[DFT-r2SCAN] La2ThScNi4 (Pmm2): E_form = -0.34 eV atom⁻¹
[vdW-DF-cx] PoSbBr (P3m1): shear modulus (VRH average) = 18.29 GPa, E_Hill = 46.89 GPa, elastic constant C11 = 64.92 GPa, elastic constant C12 = 19.15 GPa, elastic constant C13 = 26.52 GPa
[DFT-r2SCAN] Y2In3Sn (Pmm2): plasma energy = 3.95 eV, rms Fermi velocity ⟨v_F²⟩^(1/2) = 6.54 ×10⁵ m/s, figure of merit ρ0λ = 22.3 ×10⁻¹⁶ Ω m², minimum plasma frequency = 3.18 eV, maximum Drude plasma frequency = 5.06 eV, ρ × λ (best axis) = 13.9 ×10⁻¹⁶ Ω m²
[DFT-r2SCAN] BaPt2InSn (P21/m): interband ε2 at 0.5 eV = 70, interband ε2 at 0.75 eV = 43, interband ε2 at 1 eV = 34, interband ε2 at 1.25 eV = 26, interband ε2 at 1.5 eV = 25, interband ε2 at 2 eV = 16
[RPBE] BaGd2ZnO5 (Pnma): unit-cell edge length a = 12.677 Å, b = 5.862 Å, c-axis length = 7.309 Å; vs experiment: a = 7.157, b = 12.494, c = 5.774 Å (orthorhombic green phase (BaY2CuO5 type), (Pbnm setting, x-ray powder Rietveld refinement, on the paper's own axes)
[r2SCAN+rVV10] Bi2SnO4 (P21/c): magnetization M = 0.00 Bohr magnetons per atom
[DFT-r2SCAN] YHgIn2 (P4/mmm): avg. Im ε_inter for λ from 800 to 2500 nm = 51
[DFT-r2SCAN] Ti2Nb2AgCu5 (P4mm): V/N = 14.6 Å3/atom